The measured electron affinity of B is 0.28 eV.

For Rh, the electron affinity is 1.14 eV.

The electron affinity of I is 3.06 eV.

The element Th has an electron affinity of 0.61 eV.